{"formula": "K", "sg": "Im-3m", "lab value": "volume = 72.23 Å³/atom (78 K, diffraction)", "xc": "DFT-PBEsol", "remark": "doubtful", "volume [Å³ per atom]": 71}
{"formula": "zincblende ZnS", "case": "biaxial ε_∥ = +3%, (001) plane", "lab value": "unstrained ZnS (zinc blende, F-43m): band gap = 3.68 eV (direct, bulk)", "xc": "hybrid DFT (HSE06)", "computed band gap [eV]": 3.2}
{"formula": "K3CuO2I", "sg": "P21/m", "xc": "DFT (r2SCAN)", "ρ_calc [g/cc]": 2.73, "ΔE vs. competing phases [meV per atom]": 116, "atomization energy per atom [eV/atom]": 3.15}
{"formula": "alpha-Gd2S3", "lab value": "volume = 22.06 Å³/atom (293 K, diffraction)", "xc": "hybrid DFT (HSE06)", "volume [Å³ per atom]": 22}